[LDA] tetragonal KHF2, external pressure of 8 GPa: mean atomic volume = 10.5 Å3/atom; vs expt.: KHF2 (I4/mcm) at ambient pressure: volume = 13.68 Å³/atom (diffraction)
[GGA-PBE] antiperovskite MgCNi3, +2% equibiaxial strain in (001): mean atomic volume = 11.5 Å3/atom
[GGA-PBEsol] intermetallic Pd2Ag3 in P-3m1: mass per unit volume = 10.01 g cm⁻³, average nearest-neighbour interatomic distance = 2.649 Å, cell length a = 4.377 Å, unit-cell parameter c = 5.365 Å, mean distance between the Ag site and its first-shell neighbors = 2.857 Å
[GGA-PBE] gallium selenide (GaSe), sheet: lowest q = 0 optical phonon frequency ν_opt (minus sign if imaginary) = 55.67 1/cm
[r²SCAN] CsRe(PO4)2 in P-3: mean atomic volume = 15.8 Å3/atom
[r²SCAN] AgSO4 in P-1: net magnetization = 0.00 μB per atom
[GGA-PBEsol] AlB2-type TiB2 in P6/mmm, uniaxial strain ∥ [1-100]: +1.2%: density of states within about 0.2 eV of the Fermi energy = 0.123 states/eV per atom, direction-averaged ωp = 3.520 eV, mean ρ0 × λ over crystal directions = 23.47 10⁻¹⁶ Ω m², energy relative to the unstrained structure = 2.399 meV per atom, tension-positive uniaxial stress = 7.601 GPa
[r2SCAN+rVV10] scheelite-type KTcO4 in I4_1/a: incompressibility = 30 GPa
[r²SCAN] ScAlN2 in R3m (remark: doubtful): directionally averaged hole effective mass (harmonic mean) = 2.239 mₑ
[HSE] half-Heusler YNiSb: calculated minimum vertical gap between the valence and conduction bands = 1.53 eV
[r²SCAN] Ba2(OH)3I in P-62m: high-frequency dielectric constant = 3.35
[PBE+D3(BJ)] Sb2S3 in C2/m, sheet, 2 ML: cleaving energy = 0.32 J/m2
[r²SCAN] Mg3(BO3)2 in Pnnm: E_f = -2.88 eV per atom
[r2SCAN+rVV10] NaSH in P2_1/m: electron effective mass for density of states calculations = 0.76 mₑ, effective electron mass mn* in the direction of lowest mass = 0.43 mₑ, heaviest principal electron mass = 1.04 mₑ, energy of the next band above the CBM at the same k-point, relative to the CBM = 0.61 eV, hole density-of-states effective mass = 3.11 mₑ, mh* along the lightest direction = 0.79 mₑ
[the Bethe-Salpeter equation (on r2SCAN's bands)] barium yttrium protactinium oxide (Ba2YPaO6) in Fm-3m, gap: HSE06: Bethe-Salpeter binding energy Eb of the first singlet exciton = 1.417 eV, exciton singlet–triplet splitting = 304.4 meV
[GGA-PBEsol] AlBN2 in R3m, -2% equibiaxial strain in (11-20): G_VRH = 140.3 GPa, Hill-averaged Young's modulus = 360.3 GPa, energy relative to the unstrained structure = 12.28 meV per atom, direction-averaged in-plane stress σip (positive for tension) = -12.21 GPa, Poisson's ratio (Hill) = 0.284
[r²SCAN] La2TiTaN5 in P4mm: E_f = -1.61 eV per atom
[LDA] Ge3Si3N8 in Imm2, +3% biaxial strain in the (001) plane, other dimensions held: static dielectric constant = 15.6
[r²SCAN] Ti4NiAl11 in P4mm, neutral Ti vacancy (site 3 of 4), 32-atom cell: density of states within about 0.4 eV of the Fermi energy = 0.425 states/eV per atom, spin polarization near EF = 3.08 %, total magnetic moment per cell = 1.293 μB, maximum site-projected spin moment = 0.595 μB
[r²SCAN] strontium niobium oxide (SrNb2O6) in Pmm2: net magnetization = 0.00 μB per atom
[GGA-PBEsol] perovskite SrCrO3: E_f = -2.51 eV per atom
[PBE+D3(BJ)] zinc chloride (ZnCl2) in R-3m, sheet, 4 ML: cleaving energy = 0.22 J/m2
[r2SCAN+rVV10] GaAl2AsSe3 in Pmm2: mean atomic volume = 24.2 Å3/atom
[GGA-PBEsol] RbSr3AsSe2 in P4/mmm: lowest q = 0 optical phonon frequency ν_opt (minus sign if imaginary) = 28.70 1/cm